compound	unit cell volume (lab-measured) [Å³]
Ba3P4O13 (P-1, Z = 2, 293 K, diffraction)	601
Ta4C3 (laitakarite type, R-3m, hexagonal axes, Z = 3)	252
Th2Zn (I4/mcm, Z = 4, diffraction)	328
KYbS2 (R-3m, hexagonal axes, 12 atoms per cell, 301 K, diffraction)	296
TaSi2 (CrSi2 type, hexagonal, P6222, 9 atoms per cell)	130
FeCoSn (P63/mmc, Z = 2, polycrystal, 295 K, powder X-ray diffraction)	78
Fe3Mo3C (Fd-3m, Z = 16, synchrotron powder X-ray diffraction)	1370
KOs2O6 (beta-pyrochlore, Fd-3m, Z = 8)	1030